| Crystal | Space group | System | Functional | Remark | Result | experimental value |
|---|---|---|---|---|---|---|
| ZrSiO4 | I4_1/amd | oxygen–silicon divacancy | DFT-HSE06 | v_O–v_Si(+2) can rearrange into a lower defect; the host may rearrange around v_O–v_Si(+2); v_O–v_Si can rearrange into a lower defect; shallow levels aren't counted | highest stable charge 2 e | - |
| LaAs3S6 | P2_1/m | - | r2SCAN+rVV10 | - | electrons per atom (filled shells, S 3p) 4.5; band centre from the valence band top (filled shells, S 3p) -2.68 eV | - |
| L12 Mn3Sb | - | - | DFT-r2SCAN | - | mean phonon frequency (Mn) 152 cm-1; mean phonon frequency (Sb) 128 cm-1 | - |
| TlNdS2 | R-3m | antisite sulfur on the thallium sublattice | r2SCAN+rVV10 with HSE06 band edges | 4f levels left out | transition level above valence band (0/-1) 0.01 eV; transition level below conduction band (0/-1) 2.15 eV | - |
| ScHfCoRu | F-43m | - | DFT-r2SCAN | - | mean Bader basin volume (Sc) 10.0 Å³; mean Bader basin volume (Hf) 14.0 Å³; mean Bader basin volume (Co) 17.2 Å³; mean Bader basin volume (Ru) 23.3 Å³ | - |
| RbAg2AsCl8 | P-1 | - | r2SCAN+rVV10 | - | field gradient Vzz (As) 2.83 ×10²¹ V/m²; field gradient's asymmetry (As) 0.57; quadrupole coupling size (As) 21.3 MHz; highest NQR line (As) 11.2 MHz | - |
| PdS2Br6 | P-1 | - | rev-vdW-DF2 | - | density 4.225 g/cm³; mean distance to the nearest neighbour 2.304 Å; lattice constant a 4.378 Å; lattice constant b 7.106 Å; lattice constant c 8.670 Å; mean distance from the Br site to its first shell of neighbours 2.327 Å | - |
| Bi2CoMnO6 | R3 | - | r2SCAN+U | - | net magnetic moment 0.6 μB/atom | - |
| YMg15 | P-6m2 | - | DFT-r2SCAN | - | field gradient Vzz (Y) 2.80 ×10²¹ V/m²; field gradient's asymmetry (Y) 0.00 | - |
| CeMn3B2 | P6/mmm | - | PET-OMat-S (machine-learned potential) | - | lowest optical phonon at the zone centre (negative if imaginary) 121.0 cm⁻¹ | - |
| Cd5OS4 | I-4 | temperature: 300 | r2SCAN+rVV10 | - | lattice thermal conductivity in its best direction at 300 K by the Boltzmann equation in r2SCAN 5.65 W/(m K); mean lattice thermal conductivity with one isotope of each element at 300 K by the Boltzmann equation in r2SCAN 5.28 W/(m K); share of the heat-carrying phonons' scattering that is by four-phonon collisions at 300 K by the Boltzmann equation in r2SCAN 23.0 %; free path beyond which half of the heat is carried at 300 K by the Boltzmann equation in r2SCAN 95.0 nm; lattice thermal conductivity along a at 300 K by the Boltzmann equation in r2SCAN 5.65 W/(m K); lattice thermal conductivity along b at 300 K by the Boltzmann equation in r2SCAN 5.65 W/(m K) | - |
| MgCdGe2Bi2As2 | C2 | - | DFT-PBEsol | - | energy of mixing from MgCdGe2As4 and MgCdGe2Bi4 in the I-4 structure 25.68 meV/atom | - |
| KTl2PO4 | Pmn2_1 | - | r2SCAN+rVV10 shifted to the HSE06 gap | - | calculated onset above band gap 0.96 eV; onset of direct absorption at 10 per μm 4.12 eV; direct absorption at 589 nm 0.00 per μm; efficiency of an ideal solar cell 0.5 μm thick by direct absorption 5.3 % | - |
| alpha-SnO | P4/nmm | Na on Sn's site next to a vacancy of O | DFT-r2SCAN | - | binding energy (positive if they attract) (Na_Sn(-1) + v_O(+2) → Na_Sn–v_O(+1)) 0.63 eV | - |
| SrTh3As4 | Pmmm | - | r2SCAN+rVV10 | - | bulk modulus 89 GPa | - |
| Rb2HgF5 | P4/mmm | - | PET-MAD-S 1.6 (machine-learned potential) | - | lowest optical phonon at the zone centre (negative if imaginary) 37.84 cm⁻¹ | - |
| SrFeGe2 | P2_1/m | - | DFT-r2SCAN | - | states at the Fermi level per eV per atom of its element (Sr 4d) 0.22; states at the Fermi level per eV per atom of its element (Fe 3d) 0.74; states at the Fermi level per eV per atom of its element (Ge 4s) 0.020; states at the Fermi level per eV per atom of its element (Ge 4p) 0.22 | - |
| BeGeSbP | Cc | - | DFT-r2SCAN | - | lattice thermal conductivity along a at 300 K by the Boltzmann equation in r2SCAN 32.07 W/(m K); lattice thermal conductivity along b at 300 K by the Boltzmann equation in r2SCAN 30.87 W/(m K); lattice thermal conductivity along c at 300 K by the Boltzmann equation in r2SCAN 33.67 W/(m K); free path beyond which half of the heat is carried at 300 K by the Boltzmann equation in r2SCAN 405.1 nm; mean lattice thermal conductivity with one isotope of each element at 300 K by the Boltzmann equation in r2SCAN 34.02 W/(m K); share of the heat-carrying phonons' scattering that is by four-phonon collisions at 300 K by the Boltzmann equation in r2SCAN 6.0 % | - |
| TaCu3Po4 | P-43m | (111) surface | r2SCAN+rVV10 | - | surface energy 0.6 J/m2 | - |
| C6H13Cl2NO2PtS | P-1 | - | r2SCAN+rVV10 | - | electron density of states mass 2.9 m_e; effective density of conduction states at 300 K 1.2e+20 per cm³; distance to the next conduction band 0.33 eV; hole mass 11 m_e; hole density of states mass 8.6 m_e; effective density of valence states at 300 K 6.4e+20 per cm³ | - |
| a-HfO2–largely disordered SrTa interface, with 2 O/nm² at the interface | - | - | DFT-r2SCAN | a learned potential made the glass | work function of the parted electrode 2.779 eV; unrelaxed work of separation 3.028 J/m² | - |
| RuPb2 | P4/mmm | - | OFR2 | - | formation energy 0.3 eV/atom | - |
| SrCuSb | I4_1md | - | r2SCAN+rVV10 | - | quadrupole coupling size (Cu) 47.0 MHz; highest NQR line (Cu) 23.5 MHz; field gradient Vzz (Sb) -10.1 ×10²¹ V/m²; field gradient's asymmetry (Sb) 0.04; quadrupole coupling size (Sb) 132 MHz; highest NQR line (Sb) 39.6 MHz | - |
| MgCr2O4 | Fd-3m | - | HSE06+D3 | - | calculated band gap 4.8 eV | MgCr2O4 (Fd-3m): band gap 2.98 eV (nanostructure) |
| chalcopyrite InGaP2 | - | (001) surface, top layer half a plane of InGa, then 2 P, from the bulk band edges | DFT-HSE06 | - | surface ionization energy 4.8 eV | - |
| Cs3Sr2PaO6 | C2/m | - | DFT-HSE06 | - | calculated band gap 4.3 eV | - |
| Ca2Ni2Ir | C2/c | - | DFT-r2SCAN | - | electrons per atom (filled shells, Ni 3d) 9.0; band centre from the Fermi level (filled shells, Ni 3d) -1.72 eV; electrons per atom (filled shells, Ir 5d) 8.4; band centre from the Fermi level (filled shells, Ir 5d) -2.73 eV | - |
| Mn4ZnGaC2 | P-6m2 | - | MACE-MPA-0 (machine-learned potential) | - | shear modulus (Hill average) 84.48 GPa; Young's modulus (Hill average) 205.5 GPa; elastic constant C11 250.2 GPa; elastic constant C12 67.08 GPa; elastic constant C13 66.34 GPa; elastic constant C33 194.2 GPa | - |
| SrAgAs | P6_3/mmc | - | DFT-r2SCAN | - | shear modulus 35.1 GPa; Young's modulus 86.9 GPa; Poisson ratio 0.24; density 6.01 g/cm³; hydrostatic bulk modulus 52.0 GPa; universal anisotropy index 0.38 | - |
| Ti2SiGeO8 | I-4m2 | - | DFT-r2SCAN | - | formation energy -2.7 eV/atom | - |
| monolayer BiOI on Nb2CS2 | - | - | r2SCAN+rVV10 | - | unrelaxed work of separation 0.262 J/m²; work function of the contact 5.79 eV; change of vacuum level on adding the sheet -0.144 eV | - |
| HfPt2Au | P4/mmm | keeping the HfPt2Ni lattice | DFT-r2SCAN | - | lowest optical phonon at the zone centre (negative if imaginary) 118.5 cm⁻¹ | - |